Calculated properties

At the r²SCAN level, tetragonal lanthanum dicarbide in #139 ((001) plane strained biaxially by +2%) shows a ρλ figure of merit for basal-plane transport of 15.62 10⁻¹⁶ Ω m² and a ρλ along the c-axis of 9.346 10⁻¹⁶ Ω m².
According to r²SCAN, C4Hf3Ta in #221 has a ΔH_f of -1.00 eV/atom.
At the PBEsol+DMFT at 600 K with a fixed double counting, paramagnetic level, LiNi7 in #225 (double counting: fixed, kelvin: 600) shows a paramagnetic DMFT band gap of 0.0 eV, a DMFT mass enhancement of 1.9, a DMFT Sommerfeld coefficient per mole of formula units of 95.4 mJ/(mol K²), a DMFT long-time local moment along one axis in the paramagnetic state, maximum over sites of 0.3 μB and a max. local √⟨m_z²⟩ (DMFT) of 1.03 μB.
At the r2SCAN+U level, Ac2CuFeO6 in R-3 shows a crystallographic density D_x of 9.03 g/cm3 and a decomposition energy (negative if stable) of -8 meV/atom.
At the HSE06 level, 2H-CuO2Y in #194 (at 6 GPa) shows a calculated minimum direct band gap of 4.277 eV.
At the r2SCAN+rVV10 level, LiSr2PdH5 in Pmmm shows a crystallographic density D_x of 4.39 g/cm3, a decomposition energy (negative if stable) of 41 meV/atom, a crystal binding energy relative to isolated atoms of 2.99 eV/atom and a DOS at the Fermi level of 0.21 per eV per atom.
According to r²SCAN, K2MoS3 in P321 has a crystallographic density D_x of 2.74 g/cm3, a decomposition energy (negative if stable) of 76 meV/atom and a crystal binding energy relative to isolated atoms of 3.79 eV/atom.
According to r²SCAN, H2S2Y3 in #166 has a ΔH_f of -1.66 eV/atom.
At the HSE06 level, Ca3NaS5Sc in #8 shows a calculated lowest direct bandgap of 3.45 eV.
According to r²SCAN, HgFeF5 in Immm has a calculated lowest direct bandgap of 2.06 eV.
At the GGA-PBEsol level, 2H delafossite copper gallium oxide shows a wavenumber of the lowest-lying optical phonon at the Brillouin zone centre (negative if imaginary) of 54.28 cm^-1, a mean κ_lat (T = 300 K) of 26.38 W m⁻¹ K⁻¹, a basal-plane (⊥ c) lattice thermal conductivity at room temperature of 19.91 W m⁻¹ K⁻¹, a lattice thermal conductivity in the c direction at room temperature of 39.31 W m⁻¹ K⁻¹ and an orientation-averaged phonon thermal conductivity at room temperature for isotopically pure material of 26.87 W m⁻¹ K⁻¹.
According to GGA-PBE, FeNi in #62 has a crystallographic density D_x of 8.38 g/cm3, a decomposition energy (negative if stable) of 59 meV/atom, a crystal binding energy relative to isolated atoms of 4.84 eV/atom and a DOS at the Fermi level of 0.93 per eV per atom. When FeNi (tetrataenite, P4/mmm) is measured, the density is 8.275 g/cm³ (calculated from cell).
At the GW (G₀W₀@PBE) level, GaN3Sc2 in #164 shows a calculated minimum direct band gap of 3.021 eV.
At the r2SCAN+rVV10 level, marcasite-type RuTe2 in Pnnm shows a modulus of rigidity of 77 GPa and an E of 191 GPa.
At the anisotropic Eliashberg theory in PBEsol level, HHf2N in #156 shows a critical temperature within the anisotropic Migdal–Eliashberg formalism of 0.0 K.
According to PET-OMAD-S (machine-learned potential), AlInN4Sc2 in #166 has a Voigt–Reuss–Hill shear modulus of 116.0 GPa, a VRH Young's modulus of 292.7 GPa, an elastic stiffness coefficient c11 of 385.0 GPa, an elastic stiffness coefficient c12 of 125.8 GPa, an elastic stiffness coefficient c13 of 102.3 GPa and an elastic stiffness coefficient c33 of 409.4 GPa.
According to rev-vdW-DF2, an ultrathin sheet of rhombohedral germanium selenide (5L) has a cleavage energy of 1.00 J/m².
According to GGA-PBE, Al4LuU in #216 has a net spin moment of 0.00 μB per atom.
At the r2SCAN+rVV10 level, RaBaZnN2 in P4/nmm shows a volume per atom of 23.1 Å3/atom.
At the HSE06 level, BaO6Ra2W in #225 shows a net spin moment of 0.00 μB per atom.
According to MACE-MPA-0 (machine-learned potential), LuTaO4 in P21 has a wavenumber of the lowest-lying optical phonon at the Brillouin zone centre (negative if imaginary) of 98.73 cm^-1.
At the r²SCAN level, β-K2SO4-type Cs2SeO4 in Pnma shows a ΔH_f of -1.56 eV/atom. Experimentally, it has a formation enthalpy of -272.34 kcal/mol, or -1.6871 eV/atom (298 K).
At the r²SCAN level, AsCaNi in #187 shows a mean imaginary relative permittivity ε″ due to interband transitions in the 800–2500 nm range of 13.3, a mean absorption cross section per unit volume of a small sphere in water at wavelengths from 700 to 1350 nm of 5.4 μm² per μm³ and a mean absorption cross section per unit volume of a small sphere in water at wavelengths from 400 to 700 nm of 33.8 μm² per μm³.
According to r2SCAN+rVV10, averaged at 300 K, HInSSi in #11 has a ⟨m_h*⟩ of 0.45 mₑ.
According to HSE06, Cu3La4O12Re in #160 has a bandgap calculated with the HSE06 hybrid functional of 0.00 eV.
According to GGA-PBEsol, Ge2SrZn2 in #139 (constrained to the SrNi2Ge2 lattice) has a mean NN distance of 2.581 angstrom and an average Zn-site bond length (4 nearest neighbors) of 2.459 angstrom.
According to r²SCAN, WC-type NbN in P-6m2 (+1% uniaxial strain along [11-20]) has a volume per atom of 10.9 Å3/atom. Measurements on unstrained NbN (P-6m2) find a volume of 10.44 Å³/atom (diffraction).
At the r2SCAN+rVV10 level, hafnium dichloride in #62 shows a ΔH_f of -1.82 eV/atom.
According to r2SCAN+rVV10 with independent particles and HSE06's gap, at 589 nm, IrPS in #29 (gap: HSE06, wavelength: 589, thickness: 500) has a real part of the refractive index at 589 nm (provided the direct gap exceeds the photon energy) of 3.71 and a refractive-index anisotropy Δn at 589 nm (when below the direct energy gap) of 0.024.
At the spin-polarised G₀W₀@r2SCAN (with PBE+U's spin-orbit coupling added) level, rhombohedral lanthanum nickel manganite (start: r²SCAN) shows a r2SCAN+G0W0 band gap with SOC of 2.72 eV, an exchange splitting of the conduction band edge from G0W0 on top of r2SCAN including spin-orbit coupling of 0.46 eV and an energy of the lowest unoccupied d level above the conduction band minimum (G0W0 on r2SCAN, with SOC) of 0.00 eV.
According to r²SCAN, AlAuY in #62 has a crystallographic density D_x of 8.35 g/cm3, a crystal binding energy relative to isolated atoms of 4.60 eV/atom and a DOS at the Fermi level of 0.51 per eV per atom.
At the r2SCAN+rVV10 level, WCoSi in Pnma shows an average energy of the filled Co d states of -2.48 eV.